Calculated properties

r2SCAN+U predicts that CrCeSbO6 (P-31c) has a maximum local moment m_max of 2.40 μB, a saturation magnetisation μ_0M_s of 0.00 T and an energy of the lowest non-ferromagnetic order relative to the ferromagnetic state of -1 meV per magnetic atom.
r2SCAN gives GdNbSiN4 (Cc) a maximum local moment m_max of 6.86 μB, a saturation magnetisation μ_0M_s of 0.00 T and an energy of the lowest non-ferromagnetic order relative to the ferromagnetic state of -2 meV per magnetic atom.
r2SCAN gives Ba2AgC (P-1) a maximum local moment m_max of 0.02 μB, a saturation magnetisation μ_0M_s of 0.00 T and a modulus of the electron spin polarization P(E_F) of 0.00 %.
r2SCAN gives Ti3VMn2C (F-43m) a maximum local moment m_max of 3.18 μB, a saturation magnetisation μ_0M_s of 0.33 T, a modulus of the electron spin polarization P(E_F) of 48 % and an energy of the lowest non-ferromagnetic order relative to the ferromagnetic state of -47 meV per magnetic atom.
r2SCAN predicts that Ga4Fe8Sc (I4/mmm) has a maximum local moment m_max of 2.90 μB, a saturation magnetisation μ_0M_s of 1.27 T, a modulus of the electron spin polarization P(E_F) of 8 % and an energy of the lowest non-ferromagnetic order relative to the ferromagnetic state of 112 meV per magnetic atom.
r2SCAN gives RuCoSr6Si (P63/mmc) a maximum local moment m_max of 1.73 μB, a saturation magnetisation μ_0M_s of 0.00 T, a modulus of the electron spin polarization P(E_F) of 0.00 % and an energy of the lowest non-ferromagnetic order relative to the ferromagnetic state of -60 meV per magnetic atom.
r2SCAN gives HfCo2Be (Fm-3m) a maximum local moment m_max of 0.79 μB, a saturation magnetisation μ_0M_s of 0.00 T, a modulus of the electron spin polarization P(E_F) of 0.00 % and an energy of the lowest non-ferromagnetic order relative to the ferromagnetic state of -7 meV per magnetic atom.
r2SCAN gives TiPtGa (P63/mmc) a maximum local moment m_max of 0.45 μB, a saturation magnetisation μ_0M_s of 0.00 T, a modulus of the electron spin polarization P(E_F) of 0.00 % and an energy of the lowest non-ferromagnetic order relative to the ferromagnetic state of -5.2 meV per magnetic atom.
r2SCAN+U predicts that NiMgK2F6 (Fm-3m) has a maximum local moment m_max of 1.76 μB, a saturation magnetisation μ_0M_s of 0.00 T and an energy of the lowest non-ferromagnetic order relative to the ferromagnetic state of -0.8 meV per magnetic atom.
r2SCAN+U predicts that CrOF (Pmn21) has a maximum local moment m_max of 2.32 μB, a saturation magnetisation μ_0M_s of 0.00 T and an energy of the lowest non-ferromagnetic order relative to the ferromagnetic state of -9 meV per magnetic atom.
r2SCAN predicts that Co7Fe9 (Pm-3m) has a maximum local moment m_max of 3.04 μB, a saturation magnetisation μ_0M_s of 2.45 T, a modulus of the electron spin polarization P(E_F) of 27 % and an energy of the lowest non-ferromagnetic order relative to the ferromagnetic state of 115.5 meV per magnetic atom.
r2SCAN predicts that GaY2Te (Cmcm) has a maximum local moment m_max of 0.04 μB, a saturation magnetisation μ_0M_s of 0.02 T and a modulus of the electron spin polarization P(E_F) of 8 %.
r2SCAN predicts that UCo2N2 (P21/c) (remark: the magnetic order is undecided) has a maximum local moment m_max of 1.97 μB, a saturation magnetisation μ_0M_s of 0.70 T, a modulus of the electron spin polarization P(E_F) of 60 % and an energy of the lowest non-ferromagnetic order relative to the ferromagnetic state of 0.0 meV per magnetic atom.
r2SCAN+U+rVV10 predicts that Mo2NiO7 (P-3) has a maximum local moment m_max of 1.68 μB, a saturation magnetisation μ_0M_s of 0.00 T and an energy of the lowest non-ferromagnetic order relative to the ferromagnetic state of -10 meV per magnetic atom.
r2SCAN+U predicts that MoNi2O6 (P1) (remark: the magnetic order is undecided) has a maximum local moment m_max of 1.74 μB, a saturation magnetisation μ_0M_s of 0.23 T, a modulus of the electron spin polarization P(E_F) of 100 % and an energy of the lowest non-ferromagnetic order relative to the ferromagnetic state of -16 meV per magnetic atom.
r2SCAN+U gives SrMn2F6 (P-31m) (remark: the magnetic order is undecided) a maximum local moment m_max of 4.27 μB, a saturation magnetisation μ_0M_s of 0.85 T and an energy of the lowest non-ferromagnetic order relative to the ferromagnetic state of 0.0 meV per magnetic atom.
r2SCAN+U gives VSiB2O6 (R-3) a maximum local moment m_max of 2.33 μB, a saturation magnetisation μ_0M_s of 0.00 T and an energy of the lowest non-ferromagnetic order relative to the ferromagnetic state of -4 meV per magnetic atom.
r2SCAN predicts that Ti2BiO2 (I4/mmm) has a maximum local moment m_max of 0.63 μB, a saturation magnetisation μ_0M_s of 0.00 T, a modulus of the electron spin polarization P(E_F) of 0.00 % and an energy of the lowest non-ferromagnetic order relative to the ferromagnetic state of -44 meV per magnetic atom.
BEEF-vdW gives AuPd2Y7 (Cmc21) a maximum local moment m_max of 0.22 μB, a saturation magnetisation μ_0M_s of 0.12 T and a modulus of the electron spin polarization P(E_F) of 14 %.
r2SCAN+rVV10 gives TlMgBa3 (Pmc21) a maximum local moment m_max of 0.10 μB, a saturation magnetisation μ_0M_s of 0.02 T and a modulus of the electron spin polarization P(E_F) of 14 %.
r2SCAN+rVV10 predicts that CoBa2O3 (Immm) has a maximum local moment m_max of 2.35 μB, a saturation magnetisation μ_0M_s of 0.00 T and an energy of the lowest non-ferromagnetic order relative to the ferromagnetic state of -8 meV per magnetic atom.
r2SCAN predicts that CrTiNb8O7 (P4/mmm) (remark: the magnetic order is undecided) has a maximum local moment m_max of 3.09 μB, a saturation magnetisation μ_0M_s of 0.00 T, a modulus of the electron spin polarization P(E_F) of 0.00 % and an energy of the lowest non-ferromagnetic order relative to the ferromagnetic state of -3 meV per magnetic atom.
PBEsol gives Sc8Fe3Ru4 (Pm-3m) a maximum local moment m_max of 0.80 μB, a saturation magnetisation μ_0M_s of 0.10 T, a modulus of the electron spin polarization P(E_F) of 53 % and an energy of the lowest non-ferromagnetic order relative to the ferromagnetic state of 15 meV per magnetic atom.
r2SCAN predicts that Hf2VN4 (Pnma) (remark: the magnetic order is undecided) has a maximum local moment m_max of 0.71 μB, a saturation magnetisation μ_0M_s of 0.14 T, a modulus of the electron spin polarization P(E_F) of 74 % and an energy of the lowest non-ferromagnetic order relative to the ferromagnetic state of 3 meV per magnetic atom.
r2SCAN+U predicts that V4O5 (I4/m) has a maximum local moment m_max of 1.78 μB, a saturation magnetisation μ_0M_s of 0.00 T and an energy of the lowest non-ferromagnetic order relative to the ferromagnetic state of -244 meV per magnetic atom.
r2SCAN+rVV10 predicts that CuCl2 (Pbam) (remark: the magnetic order is undecided) has a maximum local moment m_max of 0.57 μB, a saturation magnetisation μ_0M_s of 0.00 T and an energy of the lowest non-ferromagnetic order relative to the ferromagnetic state of -1 meV per magnetic atom. In the lab, CuCl2 (C2/m) shows an ordered moment of 0.5 μB (for Cu, at 2 K, by neutron diffraction, on a powder).